- InCu₃Ga₄O₈ in Pmm2, neutral gallium vacancy (V_{Ga}) (site 1 of 2), 32-atom cell: HSE06 hybrid DFT (remark: doubtful: a hybrid seldom loses a moment, so this one has probably kept a false state from its start) calculated maximum bandgap in the neighbourhood of the Fermi energy 1.484 eV, calculated gap between the highest occupied and lowest unoccupied levels 0.000 eV, net μ_spin per cell 0.000 μB, maximum site-projected spin moment 0.000 μB
- Sn₃Si₄Ge₇ in R3, neutral silicon vacancy (V_{Si}) (site 1 of 2), 28-atom cell: HSE06 hybrid DFT calculated maximum bandgap in the neighbourhood of the Fermi energy 0.231 eV, calculated gap between the highest occupied and lowest unoccupied levels 0.000 eV
- wurtzite-stannite Cu₂ZnGeS₄, gallium replacing zinc (Ga_{Zn}), 12.5% Ga: HSE06 hybrid DFT calculated maximum bandgap in the neighbourhood of the Fermi energy 1.485 eV, calculated gap between the highest occupied and lowest unoccupied levels 0.000 eV [measured: undoped Cu2ZnGeS4 (orthorhombic, Pmn21): band gap = 2.1 eV]
- Sc₇AlN₈ in R3̄m, oxygen replacing nitrogen (O_{N}) (site 2 of 4), 12.5% O: mBEEF calculated maximum bandgap in the neighbourhood of the Fermi energy 0.634 eV, calculated gap between the highest occupied and lowest unoccupied levels 0.000 eV
- MgAc₂O₄ in I4/mmm, phosphorus replacing oxygen (P_{O}) (next to 2 Mg), 1 in 20: HSE06 hybrid DFT calculated maximum bandgap in the neighbourhood of the Fermi energy 1.901 eV, calculated gap between the highest occupied and lowest unoccupied levels 1.901 eV, net μ_spin per cell 1 μB, maximum site-projected spin moment 0.405 μB
- CoSb₂O₃Br₂, lead replacing antimony (Pb_{Sb}) in a sheet, 25% Pb: HISS (remark: not the ground state; doubtful) calculated maximum bandgap in the neighbourhood of the Fermi energy 2.516 eV
- 2H-WSe₂ in P6₃/mmc: HSE06+D3(BJ) calculated maximum bandgap in the neighbourhood of the Fermi energy 1.217 eV, calculated gap between the highest occupied and lowest unoccupied levels 1.217 eV [measured: band gap = 1.2 eV (2H)]
- Ga₂Al₂P₃As in P3m1: HSE06 hybrid DFT calculated maximum bandgap in the neighbourhood of the Fermi energy 2.147 eV, calculated gap between the highest occupied and lowest unoccupied levels 2.147 eV
- chalcopyrite MgSiAs₂: ωB97X calculated maximum bandgap in the neighbourhood of the Fermi energy 6.132 eV, calculated gap between the highest occupied and lowest unoccupied levels 6.132 eV [measured: band gap = 1.83 eV]
- BeHgS₂ in R3m: DFT (PBEsol) calculated maximum bandgap in the neighbourhood of the Fermi energy 0.836 eV, calculated gap between the highest occupied and lowest unoccupied levels 0.836 eV
- zinc-blende MgSe in F-43m: HSE06 hybrid DFT calculated maximum bandgap in the neighbourhood of the Fermi energy 3.669 eV, calculated gap between the highest occupied and lowest unoccupied levels 3.669 eV [measured: band gap = 4.05 eV (zinc blende, 300 K)]
- MgHgZn₂Se₄ in I4̄2m, bismuth replacing selenium (Bi_{Se}), 1 in 16: HSE06 hybrid DFT calculated maximum bandgap in the neighbourhood of the Fermi energy 0.682 eV, calculated gap between the highest occupied and lowest unoccupied levels 0.000 eV